Computed values

We ran r²SCAN on BiNiTe (bismuth nickel telluride) (No. 198) and found that its total magnetic moment per atom is 0.00 μB/atom. We ran r2SCAN+rVV10 on AcBO3 (No. 160) and found that its static relative permittivity is 12.9. We ran rev-vdW-DF2 on Li12Cu5Cl9 (Amm2) and found that its theoretical density is 2.91 g/cm^3 and its DOS at the Fermi level is 0.10 per eV per atom. We ran PBEsol on KLiTe (P4/nmm) (at 1 GPa) and found that its softest optical mode frequency at q = 0 (negative if unstable) is 69.32 cm-1, its isotropic average of the lattice thermal conductivity tensor at 300 K is 3.053 W/(m·K), its κph(300 K) perpendicular to the c axis is 3.678 W/(m·K), its κL,c(300 K) is 1.801 W/(m·K) and its isotopically pure lattice thermal conductivity κ_pure at 300 K, averaged over x, y and z is 3.205 W/(m·K). When the La-Pt-In-Sn compound LaPtInSn2 (No. 129) is calculated with PBEsol, the theoretical density is 9.15 g/cm^3 and the DOS at the Fermi level is 0.35 per eV per atom. We ran PBE on Cs2CrZrN4 (cesium chromium zirconium nitride) (No. 82) and found that its theoretical density is 4.67 g/cm^3, its energy relative to competing phases is 32 meV per atom and its E_coh per atom is 4.77 eV/atom. When Ca3SbP (Pm-3m) is calculated with r2SCAN+rVV10 with independent particles and HSE06's gap, where absorption reaches 1 per μm, the threshold energy hν for an absorption coefficient of 1 per micron is 1.28 eV. We ran MACE-MPA-0 (machine-learned potential) on BaB2H2 (P-3m1) and found that its softest optical mode frequency at q = 0 (negative if unstable) is -181.4 cm-1. When the Nb-Ir compound NbIr (No. 51) is calculated with PBEsol, the softest optical mode frequency at q = 0 (negative if unstable) is 70.69 cm-1. When TaW2Re (Pnma) is calculated with PBE, the theoretical density is 18.75 g/cm^3, the energy relative to competing phases is 67 meV per atom, the E_coh per atom is 8.33 eV/atom and the DOS at the Fermi level is 0.49 per eV per atom. When TiSiC2 (No. 156) (uniaxially strained by -2% along [0001]) is calculated with GW (G₀W₀@PBE), the calculated Eg (direct) is 1.796 eV. We ran r²SCAN on InAgGeS4 (No. 82) (remark: without LO-TO splitting) and found that its highest-frequency Γ mode without LO–TO splitting is 375 cm-1. We ran DD-r2SCANH with spin-orbit coupling on ordered Hf0.5Ti0.5NCl (No. 10) and found that its minimum direct energy gap less the fundamental gap with the dielectric-dependent hybrid DD-r²SCANH is 0.69 eV. We ran r²SCAN on Pt (No. 225) (biaxially strained by -1.5% in the (001) plane) and found that its V/N is 15.2 Å³/atom. Experimentally, unstrained Pt (Fm-3m) has a volume of 15.08 Å³/atom (diffraction). When HfMoN2 (hafnium molybdenum nitride) (No. 187) is calculated with WC, the N(E) within ~0.2 eV of EF is 0.426 states/eV per atom and the Fermi-surface average of vF is 4.751 10⁵ m/s. We ran PBE on CeCu2Si2 (cerium copper silicide) (No. 139) and found that its theoretical density is 6.55 g/cm^3, its energy relative to competing phases is -92 meV per atom, its E_coh per atom is 4.68 eV/atom and its DOS at the Fermi level is 0.85 per eV per atom. When fluorite-type Ga2Pt is calculated with PBEsol, the V/N is 17.3 Å³/atom. Experiment gives it a volume of 17.21 Å³/atom (diffraction). We ran HSE06 on K2PoO3 (No. 8) and found that its V/N is 19.7 Å³/atom. When delafossite CuGaO2 (R-3m) is calculated with HSEsol, the calculated Eg (direct) is 3.752 eV. Measurements on CuGaO2 (Pna21) find a band gap of 1.47 eV (powder, diffuse reflectance absorption edge). When the Ce-Mn-Ni compound CeMn2Ni3 (No. 65) is calculated with r²SCAN, the theoretical density is 7.77 g/cm^3, the energy relative to competing phases is 76 meV per atom, the E_coh per atom is 4.31 eV/atom and the DOS at the Fermi level is 0.86 per eV per atom. When ordered Sn0.25Ge0.5625Si0.1875 (No. 156) (+3% [0001] uniaxial strain, lateral dimensions fixed) is calculated with PBEsol, the E(ε) − E(0) is 8.964 meV per atom and the uniaxial stress σ (positive in tension) is 3.765 GPa. When TeSe2 (C2) is calculated with HSE06, the calculated lowest direct bandgap is 1.25 eV and the bandgap calculated with spin–orbit coupling (SOC) is 1.08 eV. When wurtzite ZnS (biaxially strained by +0.75% in the (0001) plane) is calculated with Stillinger-Weber (force field), the V/N is 19.9 Å³/atom. Measurements on unstrained ZnS (P63mc) find a volume of 19.81 Å³/atom (diffraction). We ran r²SCAN on Li2Sb (lithium antimonide) (No. 190) and found that its fraction of incident solar radiation absorbed by a flat surface is 62 %, its LSPR quality factor −ε′/ε″ (λ = 555 nm) is 0.00, its reflectivity at 555 nm is 41 %, its reflectance difference between polarizations at 555 nm is 41 points and its ratio of the second-largest to the largest principal plasma energy is 0.11.